Computed values

r2SCAN+U gives NiTi2O2(PO4)2 (P21/c) a pressure derivative of the band gap of -21.4 meV/GPa, a calculated volume deformation potential of the band gap aV of 2.42 eV, a calculated slope of the minimum direct gap vs. ln(V/V0) of 2.45 eV, a volume dependence of the magnetic moment, ∂ln m/∂ln V of -0.02 and a K of 113 GPa.
r2SCAN predicts that L12 GaFe3 has a near-Fermi-level density of states (DOS, window half-width ≈ 0.4 eV) of 0.453 states/eV per atom, a spin polarisation near the Fermi level of -44.77 % and a maximum site-projected spin moment of 2.586 μ_B. Experiment gives GaFe3 (Fm-3m) an ordered moment of 2.5 μB (for Fe).
r2SCAN gives TaW3Mo4 (Immm) an unscreened Drude plasma energy of 6.95 eV, a smallest principal Drude plasma energy ħω_p of 6.57 eV, a lowest bulk plasmon energy of 10.82 eV, an αs (opaque sample) of 36 %, a VLT (10 nm film) of 16 % and a hyperbolic spectral bandwidth Δ(ħω) of 0.00 eV.
r2SCAN predicts that triclinic Zr4YO9 (P1, no. 1) has a K/G of 2.48, a longitudinal elastic wave velocity (vl) of 7.14 km/s, a vt of 3.66 km/s, a mean sound velocity vm of 4.10 km/s, a Debye temperature of 529 K and a minimal lattice thermal conductivity (k_min) of 1.5 W/mK.
r2SCAN gives tetragonal Sn4Pd3NiBa2 (P-4m2, no. 115) a ΔHf of -0.65 eV/atom.
rSCAN predicts that tetragonal PtSrGe3 (I4mm, no. 107) ((001) in-plane biaxial strain of -4.5%) has a calculated band-gap energy of 0.00 eV. As measured, unstrained PtSrGe3 (BaNiSn3 type, I4mm) has a band gap of 0 eV (a metal, no gap).
r2SCAN predicts that MnFeNi4 (C2/m) has an elastic constant C44 of 135 GPa, an elastic constant C55 of 82.1 GPa, an elastic constant C66 of 128 GPa, an elastic constant C15 of 22.8 GPa, an elastic constant C25 of 4.8 GPa and an elastic constant C35 of -15.8 GPa.
TPSS gives tetragonal MnNb5 (P4/mmm, no. 123) (uniaxial strain ∥ [100]: +2%) a calculated band-gap energy of 0.00 eV.